Calculated properties

tetragonal Fe2Nb2Ta3 [I4/mmm, #139]
functional: r2SCAN
energy above hull: 50 meV/atom
cohesive energy: 6.59 eV/atom
states at Fermi level: 0.67 per eV per atom
unenhanced Sommerfeld coefficient: 10.99 mJ/(mol K²)
density: 12.52 g/cm³
formation energy with spin-orbit coupling: -0.015 eV/atom

tetragonal ZnNiV [I4mm, #107]
functional: r2SCAN
energy above hull: 59 meV/atom
cohesive energy: 3.75 eV/atom
states at Fermi level: 0.73 per eV per atom
unenhanced Sommerfeld coefficient: 5.16 mJ/(mol K²)
density: 7.85 g/cm³

monoclinic Mn2Y2Si2C [C2/m, #12]
functional: r2SCAN
energy above hull: 0.0 meV/atom
cohesive energy: 5.18 eV/atom
states at Fermi level: 0.46 per eV per atom
unenhanced Sommerfeld coefficient: 7.63 mJ/(mol K²)
density: 5.13 g/cm³

Sr3Pt3Ga [C2/m]
functional: r2SCAN
energy above hull: 34 meV/atom
cohesive energy: 4.51 eV/atom
states at Fermi level: 0.37 per eV per atom
unenhanced Sommerfeld coefficient: 6.02 mJ/(mol K²)
density: 8.77 g/cm³
formation energy with spin-orbit coupling: -0.856 eV/atom

trigonal AlPdNiZr [P-3m1, #164]
functional: r2SCAN
energy above hull: 9 meV/atom
cohesive energy: 5.25 eV/atom
states at Fermi level: 0.63 per eV per atom
unenhanced Sommerfeld coefficient: 5.88 mJ/(mol K²)
density: 7.44 g/cm³

tetragonal PdRhLaGe2 [P4/nmm, #129]
functional: r2SCAN
energy above hull: 15 meV/atom
cohesive energy: 5.16 eV/atom
states at Fermi level: 0.57 per eV per atom
unenhanced Sommerfeld coefficient: 6.70 mJ/(mol K²)
density: 8.58 g/cm³

tetragonal VTi2Zr [P4/mmm, #123]
functional: r2SCAN
energy above hull: 32 meV/atom
cohesive energy: 4.91 eV/atom
states at Fermi level: 1.05 per eV per atom
unenhanced Sommerfeld coefficient: 9.92 mJ/(mol K²)
density: 5.41 g/cm³

eta-Al2NiTi3N
functional: r2SCAN
energy above hull: 0.0 meV/atom
cohesive energy: 5.42 eV/atom
states at Fermi level: 0.30 per eV per atom
unenhanced Sommerfeld coefficient: 5.04 mJ/(mol K²)
density: 4.95 g/cm³

β-antimony telluride (Sb2Te3)
functional: r2SCAN+rVV10
energy above hull: 78 meV/atom
cohesive energy: 2.67 eV/atom
states at Fermi level: 0.28 per eV per atom
unenhanced Sommerfeld coefficient: 3.25 mJ/(mol K²)
density: 6.55 g/cm³
formation energy with spin-orbit coupling: -0.046 eV/atom
measured: Sb2Te3 (R-3m): cohesive energy = 2.53 eV per atom (heats of formation), formation enthalpy = -59.05 kJ/mol, or -0.1224 eV/atom (powder, 298 K, EMF with glycerol electrolyte); Sb2Te3 (rhombohedral, R-3m): density = 6.5 g/cm³

orthorhombic OsUB4 [Cmmm, #65]
functional: r2SCAN
energy above hull: 0.0 meV/atom
cohesive energy: 6.92 eV/atom
states at Fermi level: 0.45 per eV per atom
unenhanced Sommerfeld coefficient: 6.36 mJ/(mol K²)
density: 12.7 g/cm³
formation energy with spin-orbit coupling: -0.549 eV/atom

tetragonal Pd4NiCa2Ge3 [P-4m2, #115]
functional: r2SCAN
energy above hull: 98 meV/atom
cohesive energy: 4.29 eV/atom
states at Fermi level: 0.62 per eV per atom
unenhanced Sommerfeld coefficient: 14.7 mJ/(mol K²)
density: 7.19 g/cm³

trigonal Zn2CaSrGe2 [P-3m1, #164]
functional: r2SCAN
energy above hull: 0.0 meV/atom
cohesive energy: 3.06 eV/atom
states at Fermi level: 0.11 per eV per atom
unenhanced Sommerfeld coefficient: 1.56 mJ/(mol K²)
density: 4.86 g/cm³

orthorhombic Sn3Rh4La2 [Cmce, #64]
functional: r2SCAN
energy above hull: 1 meV/atom
cohesive energy: 5.20 eV/atom
states at Fermi level: 0.56 per eV per atom
unenhanced Sommerfeld coefficient: 11.88 mJ/(mol K²)
density: 9.35 g/cm³
formation energy with spin-orbit coupling: -0.817 eV/atom

tetragonal Pt4PdTi5 [P4/mmm, #123]
functional: r2SCAN
energy above hull: 22 meV/atom
cohesive energy: 5.93 eV/atom
states at Fermi level: 0.62 per eV per atom
unenhanced Sommerfeld coefficient: 14.5 mJ/(mol K²)
density: 12.15 g/cm³
formation energy with spin-orbit coupling: -0.895 eV/atom

monoclinic Mn4MoV [C2, #5]
functional: r2SCAN
energy above hull: 211 meV/atom
cohesive energy: 3.74 eV/atom
states at Fermi level: 0.76 per eV per atom
unenhanced Sommerfeld coefficient: 10.74 mJ/(mol K²)
density: 7.51 g/cm³

tetragonal Ag3CuPd4 [I4/mmm, #139]
functional: r2SCAN
energy above hull: 38 meV/atom
cohesive energy: 3.66 eV/atom
states at Fermi level: 0.41 per eV per atom
unenhanced Sommerfeld coefficient: 7.84 mJ/(mol K²)
density: 11 g/cm³

cubic FeSc3La [Pm-3m, #221]
functional: r2SCAN
energy above hull: 127 meV/atom
cohesive energy: 4.06 eV/atom
states at Fermi level: 0.97 per eV per atom
unenhanced Sommerfeld coefficient: 11.40 mJ/(mol K²)
density: 4.42 g/cm³

orthorhombic BaGeSi [Pmmm, #47]
functional: r2SCAN
energy above hull: 65 meV/atom
cohesive energy: 4.01 eV/atom
states at Fermi level: 0.35 per eV per atom
unenhanced Sommerfeld coefficient: 2.46 mJ/(mol K²)
density: 4.68 g/cm³

Hf4TiZn [P4/mmm]
functional: r2SCAN
energy above hull: 52 meV/atom
cohesive energy: 5.32 eV/atom
states at Fermi level: 0.84 per eV per atom
unenhanced Sommerfeld coefficient: 11.88 mJ/(mol K²)
density: 11.27 g/cm³
formation energy with spin-orbit coupling: -0.057 eV/atom

Cu3Ag17 [P1]
functional: r2SCAN
energy above hull: 54 meV/atom
cohesive energy: 2.97 eV/atom
states at Fermi level: 0.25 per eV per atom
unenhanced Sommerfeld coefficient: 11.8 mJ/(mol K²)
density: 10.2 g/cm³

tetragonal CuPt9Mg2 [P4/mmm, #123]
functional: r2SCAN
energy above hull: 0.0 meV/atom
cohesive energy: 5.33 eV/atom
states at Fermi level: 0.85 per eV per atom
unenhanced Sommerfeld coefficient: 24.1 mJ/(mol K²)
density: 17.32 g/cm³
formation energy with spin-orbit coupling: -0.440 eV/atom

Y4Mg3Zn [P4/mmm]
functional: r2SCAN
energy above hull: 5 meV/atom
cohesive energy: 3.06 eV/atom
states at Fermi level: 0.83 per eV per atom
unenhanced Sommerfeld coefficient: 15.60 mJ/(mol K²)
density: 3.88 g/cm³

monoclinic ScPdLaTe3 [P21/m, #11]
functional: r2SCAN+rVV10
energy above hull: 7 meV/atom
cohesive energy: 4.83 eV/atom
states at Fermi level: 0.05 per eV per atom
unenhanced Sommerfeld coefficient: 0.78 mJ/(mol K²)
density: 6.88 g/cm³
formation energy with spin-orbit coupling: -1.422 eV/atom

tetragonal PtCo4 [I4/m, #87]
functional: r2SCAN
energy above hull: 58 meV/atom
cohesive energy: 4.95 eV/atom
states at Fermi level: 0.92 per eV per atom
unenhanced Sommerfeld coefficient: 10.80 mJ/(mol K²)
density: 12.05 g/cm³
formation energy with spin-orbit coupling: -0.033 eV/atom

tetragonal ZnCu3La [I4mm, #107]
functional: r2SCAN
energy above hull: 54 meV/atom
cohesive energy: 3.58 eV/atom
states at Fermi level: 0.49 per eV per atom
unenhanced Sommerfeld coefficient: 5.80 mJ/(mol K²)
density: 7.44 g/cm³

tetragonal Ru2NbLa [P4/mmm, #123]
functional: r2SCAN
energy above hull: 104 meV/atom
cohesive energy: 5.94 eV/atom
states at Fermi level: 0.83 per eV per atom
unenhanced Sommerfeld coefficient: 7.84 mJ/(mol K²)
density: 9.59 g/cm³

hexagonal Zn15Fe [P-6m2, #187]
functional: r2SCAN
energy above hull: 20 meV/atom
cohesive energy: 1.66 eV/atom
states at Fermi level: 0.26 per eV per atom
unenhanced Sommerfeld coefficient: 9.9 mJ/(mol K²)
density: 7.77 g/cm³

trigonal PdCoSb2 [P-3m1, #164]
functional: r2SCAN
energy above hull: 42 meV/atom
cohesive energy: 3.70 eV/atom
states at Fermi level: 0.47 per eV per atom
unenhanced Sommerfeld coefficient: 4.44 mJ/(mol K²)
density: 9.16 g/cm³
formation energy with spin-orbit coupling: -0.215 eV/atom

Y3WC3 [Cmcm]
functional: r2SCAN
energy above hull: 0.0 meV/atom
cohesive energy: 6.64 eV/atom
states at Fermi level: 0.31 per eV per atom
unenhanced Sommerfeld coefficient: 5.11 mJ/(mol K²)
density: 6.69 g/cm³
formation energy with spin-orbit coupling: -0.467 eV/atom

PaPo2 [Immm]
functional: r2SCAN+rVV10
energy above hull: 0.0 meV/atom
cohesive energy: 4.61 eV/atom
states at Fermi level: 0.51 per eV per atom
unenhanced Sommerfeld coefficient: 3.60 mJ/(mol K²)
density: 10.77 g/cm³
formation energy with spin-orbit coupling: -0.598 eV/atom

tetragonal Ru3Y4Li [P4/mmm, #123]
functional: r2SCAN
energy above hull: 0.0 meV/atom
cohesive energy: 4.91 eV/atom
states at Fermi level: 0.40 per eV per atom
unenhanced Sommerfeld coefficient: 7.52 mJ/(mol K²)
density: 6.81 g/cm³

orthorhombic Cd3Ca7N2 [Cmmm, #65]
functional: r2SCAN
energy above hull: 1 meV/atom
cohesive energy: 2.92 eV/atom
states at Fermi level: 0.29 per eV per atom
unenhanced Sommerfeld coefficient: 8.3 mJ/(mol K²)
density: 3.62 g/cm³